First-principles data

white tin (elemental tin) by PBEsol with spin–orbit coupling → superconducting gap 0.44 meV, gap spread 44 %, London penetration depth 29 nm, coherence length 360 nm, Sommerfeld coefficient with phonon enhancement 1.9 mJ/(K² mol of formula units), states of both spins at Fermi level 0.47 per eV per atom; vs expt.: Sommerfeld coefficient = 1.78 mJ/(mol K²) (from the heat capacity)
Zr3Te (Pm-3n) by PET-OMAD-S (machine-learned potential) → lowest optical phonon at the zone centre (negative if imaginary) 90.82 cm⁻¹, mean linear thermal expansion coefficient at 300 K 12.91 10⁻⁶/K, mean Grüneisen parameter at 300 K 2.054, heat capacity at constant pressure at 300 K 98.84 J/(mol K), entropy at 298.15 K 154.80 J/(mol K)
CePuAs2 (P4/mmm) by r2SCAN+rVV10 → energy above hull 12 meV/atom, cohesive energy 5.08 eV/atom, states at Fermi level 0.75 per eV per atom, unenhanced Sommerfeld coefficient 7.12 mJ/(mol K²), density 8.25 g/cm³, formation energy with spin-orbit coupling -1.522 eV/atom
copper indium disulfide (CuInS2) (R3m) by PBEsol → lowest optical phonon at the zone centre (negative if imaginary) 41.68 cm⁻¹, mean linear thermal expansion coefficient at 300 K 8.137 10⁻⁶/K, thermal expansion coefficient across the c axis at 300 K 7.574 10⁻⁶/K, thermal expansion coefficient along the c axis at 300 K 9.264 10⁻⁶/K, mean Grüneisen parameter at 300 K 0.937, heat capacity at constant pressure at 300 K 92.48 J/(mol K)
Pt2PdSn (I-4m2) by r2SCAN → energy above hull 86 meV/atom, cohesive energy 5.04 eV/atom, states at Fermi level 0.36 per eV per atom, unenhanced Sommerfeld coefficient 3.40 mJ/(mol K²), density 15.71 g/cm³, formation energy with spin-orbit coupling -0.329 eV/atom
Ti4Mo2Ge3C3 (C2/c) by r2SCAN → energy above hull 37 meV/atom, cohesive energy 6.03 eV/atom, states at Fermi level 0.48 per eV per atom, unenhanced Sommerfeld coefficient 13.4 mJ/(mol K²), density 6.68 g/cm³
Ni5Al3 co-doped with Pt (3 of 15 Ni sites) and Pb (4 of 9 Al sites) by r2SCAN (remark: it fails the test of stability) → volume change on forming from the elements -8.48 %, heat of formation -0.248 eV/atom, energy above competing phases 0.19 eV/atom
SrLaN2 (C2/m) by r2SCAN → energy above hull 43 meV/atom, cohesive energy 4.89 eV/atom, states at Fermi level 0.20 per eV per atom, unenhanced Sommerfeld coefficient 1.88 mJ/(mol K²), density 5.32 g/cm³
Mg2Co3O8 (P63mc) by r2SCAN+U → isochoric heat capacity (50 K) 12 J/(mol K), isochoric heat capacity (100 K) 55 J/(mol K), isochoric heat capacity (200 K) 155 J/(mol K), isochoric heat capacity (298 K) 221 J/(mol K), isochoric heat capacity (600 K) 291 J/(mol K), isochoric heat capacity (1000 K) 312 J/(mol K)
Hf4AlSi4 (C2/m) by r2SCAN → energy above hull 5 meV/atom, cohesive energy 6.06 eV/atom, states at Fermi level 0.40 per eV per atom, unenhanced Sommerfeld coefficient 8.46 mJ/(mol K²), density 9.40 g/cm³, formation energy with spin-orbit coupling -0.760 eV/atom
SrCuAs (P63/mmc) by r2SCAN → isochoric heat capacity (50 K) 27.9 J/(mol K), isochoric heat capacity (100 K) 55.2 J/(mol K), isochoric heat capacity (200 K) 69.0 J/(mol K), isochoric heat capacity (298 K) 72.0 J/(mol K), isochoric heat capacity (600 K) 74.1 J/(mol K), isochoric heat capacity (1000 K) 74.7 J/(mol K)
Pd3AgAu4 (I4/mmm) by r2SCAN → energy above hull 4 meV/atom, cohesive energy 3.73 eV/atom, states at Fermi level 0.34 per eV per atom, unenhanced Sommerfeld coefficient 6.32 mJ/(mol K²), density 15.35 g/cm³, formation energy with spin-orbit coupling -0.124 eV/atom